Computed values

Q: What does a learned potential, harmonic, on a structure that the potential relaxed and DFT didn't give for monoclinic divanadium pentoxide (V2O5) (P21/c)?
A: The lowest zone-center optical phonon frequency (MLIP, imaginary shown as negative) is -186 1/cm, the highest zone-centre mode wavenumber from an ML force field neglecting LO/TO splitting is 987 1/cm, the MLIP-predicted frequency of the softest cell-doubling mode (negative for an unstable mode) is -159 1/cm, the MLIP minimum phonon frequency ω_min (negative if imaginary, otherwise 0) is -186 1/cm and the phonon ω_max (MLIP) is 1064 1/cm.
Measurements on V2O5 (Pmmn) find a highest zone-centre phonon of 992 cm⁻¹ (Raman spectroscopy).

Task: estimate the PET-MAD, harmonic, on a structure that the potential relaxed and DFT didn't result for orthorhombic MoSe (Pmm2).
Answer: lowest zone-center optical phonon frequency (MLIP, imaginary shown as negative) 2 1/cm, highest zone-centre mode wavenumber from an ML force field neglecting LO/TO splitting 351 1/cm, MLIP-predicted frequency of the softest cell-doubling mode (negative for an unstable mode) -40 1/cm, MLIP minimum phonon frequency ω_min (negative if imaginary, otherwise 0) -40 1/cm and phonon ω_max (MLIP) 351 1/cm

Task: estimate the a learned potential, harmonic, on a structure that the potential relaxed and DFT didn't result for orthorhombic BReTa (Pmma).
Answer: lowest zone-center optical phonon frequency (MLIP, imaginary shown as negative) 89 1/cm, highest zone-centre mode wavenumber from an ML force field neglecting LO/TO splitting 605 1/cm, MLIP-predicted frequency of the softest cell-doubling mode (negative for an unstable mode) 49 1/cm, MLIP minimum phonon frequency ω_min (negative if imaginary, otherwise 0) 0 1/cm, phonon ω_max (MLIP) 657 1/cm and mean phonon frequency ⟨ω⟩ (MLIP) 285 1/cm

Q: What does PET-MAD, harmonic, on a structure that the potential relaxed and DFT didn't give for CaCuSnS2 (Pm)?
A: The lowest zone-center optical phonon frequency (MLIP, imaginary shown as negative) is 5 1/cm, the highest zone-centre mode wavenumber from an ML force field neglecting LO/TO splitting is 345 1/cm, the MLIP-predicted frequency of the softest cell-doubling mode (negative for an unstable mode) is 2 1/cm, the MLIP minimum phonon frequency ω_min (negative if imaginary, otherwise 0) is 0 1/cm, the phonon ω_max (MLIP) is 345 1/cm and the mean phonon frequency ⟨ω⟩ (MLIP) is 163 1/cm.

Task: estimate the a learned potential, harmonic, on a structure that the potential relaxed and DFT didn't result for tetragonal Al3BaLiN4 (P42/m).
Answer: lowest zone-center optical phonon frequency (MLIP, imaginary shown as negative) 72 1/cm, highest zone-centre mode wavenumber from an ML force field neglecting LO/TO splitting 786 1/cm, MLIP-predicted frequency of the softest cell-doubling mode (negative for an unstable mode) 62 1/cm, MLIP minimum phonon frequency ω_min (negative if imaginary, otherwise 0) 0 1/cm, phonon ω_max (MLIP) 855 1/cm and mean phonon frequency ⟨ω⟩ (MLIP) 435 1/cm

Task: estimate the a learned potential, harmonic, on a structure that the potential relaxed and DFT didn't result for NaCa2GdFe4Ti8O24 (Pmm2).
Answer: lowest zone-center optical phonon frequency (MLIP, imaginary shown as negative) 53 1/cm, highest zone-centre mode wavenumber from an ML force field neglecting LO/TO splitting 804 1/cm, MLIP-predicted frequency of the softest cell-doubling mode (negative for an unstable mode) 45 1/cm, MLIP minimum phonon frequency ω_min (negative if imaginary, otherwise 0) 0 1/cm, phonon ω_max (MLIP) 819 1/cm and mean phonon frequency ⟨ω⟩ (MLIP) 355 1/cm